Compound; Symmetry; Theory; Result; experiment
Y2Au3Ga5; P-4m2; r2SCAN meta-GGA; "energy above hull (E_hull) 0.0 meV/atom; cohesion energy 3.93 eV per atom; total DOS at the Fermi energy 0.34 per eV per atom; unenhanced Sommerfeld coefficient γ 7.9 mJ/(mol K²); ρ_calc 9.62 g/cm3; energy of formation including the spin-orbit interaction -0.680 eV per atom"; -
tetragonal CeNiAsO; P4/nmm; r2SCAN meta-GGA; "energy above hull (E_hull) 0.0 meV/atom; cohesion energy 5.62 eV per atom; total DOS at the Fermi energy 0.90 per eV per atom; unenhanced Sommerfeld coefficient γ 8.52 mJ/(mol K²); ρ_calc 7.38 g/cm3"; Sommerfeld coefficient 203.2 mJ/(mol K²)
Li4Pa3HfSe8; R-3m; r2SCAN meta-GGA; "energy above hull (E_hull) 44 meV/atom; cohesion energy 4.73 eV per atom; total DOS at the Fermi energy 0.34 per eV per atom; unenhanced Sommerfeld coefficient γ 12.8 mJ/(mol K²); ρ_calc 7.03 g/cm3; energy of formation including the spin-orbit interaction -1.471 eV per atom"; -
ZrPd3Au3; P63/m; r2SCAN meta-GGA; "energy above hull (E_hull) 75 meV/atom; cohesion energy 4.47 eV per atom; total DOS at the Fermi energy 0.39 per eV per atom; unenhanced Sommerfeld coefficient γ 6.37 mJ/(mol K²); ρ_calc 14.13 g/cm3; energy of formation including the spin-orbit interaction -0.447 eV per atom"; -
tetragonal La5Pt3Cu2Al15; I4mm; r2SCAN meta-GGA; "energy above hull (E_hull) 0.0 meV/atom; cohesion energy 4.69 eV per atom; total DOS at the Fermi energy 0.42 per eV per atom; unenhanced Sommerfeld coefficient γ 24.8 mJ/(mol K²); ρ_calc 5.99 g/cm3; energy of formation including the spin-orbit interaction -0.756 eV per atom"; -
orthorhombic ZrGeAs; Pnma; r2SCAN meta-GGA; "energy above hull (E_hull) 116 meV/atom; cohesion energy 4.92 eV per atom; total DOS at the Fermi energy 0.49 per eV per atom; unenhanced Sommerfeld coefficient γ 3.42 mJ/(mol K²); ρ_calc 6.96 g/cm3"; -
rhombohedral LiReO3; R3c; r2SCAN meta-GGA; "energy above hull (E_hull) 65 meV/atom; cohesion energy 5.39 eV per atom; total DOS at the Fermi energy 0.42 per eV per atom; unenhanced Sommerfeld coefficient γ 4.95 mJ/(mol K²); ρ_calc 8.00 g/cm3; energy of formation including the spin-orbit interaction -1.862 eV per atom"; -
monoclinic Hf4C2O; C2/m; r2SCAN meta-GGA; "energy above hull (E_hull) 77 meV/atom; cohesion energy 7.62 eV per atom; total DOS at the Fermi energy 0.34 per eV per atom; unenhanced Sommerfeld coefficient γ 5.60 mJ/(mol K²); ρ_calc 12.89 g/cm3; energy of formation including the spin-orbit interaction -1.405 eV per atom"; -